Calculated properties

crystal; space group; case; lab value; method; calculated energy band gap [eV]
Pb; No. 229; -; Pb (phase not stated): band gap 0 eV (a metal, no gap); DFT-PBEsol; 0.00
BaCuAs; No. 194; -; -; hybrid DFT (HSE06); 0.39
CsAu; Pm-3m; +2.4% biaxial strain in the (110) plane; unstrained CsAu (Pm-3m): optical gap 2.6 eV (optical absorption); DFT (LDA); 0.81
Ba2ThO4; No. 55; -; -; hybrid DFT (HSE06); 4.54
PaTcP; No. 194; -; -; r2SCAN+rVV10; 0.00
wurtzite CdTe; No. 186; -; CdTe (P63mc): band gap 1.47 eV (film, UV-Vis absorption); DFT-PBEsol; 0.66
GeS2; No. 72; lattice fixed to that of SiS2; unstrained GeS2 (phase not stated): band gap 3.4 eV; rVV10; 1.31
Li2BaTe2; No. 164; -; -; HSEsol; 2.76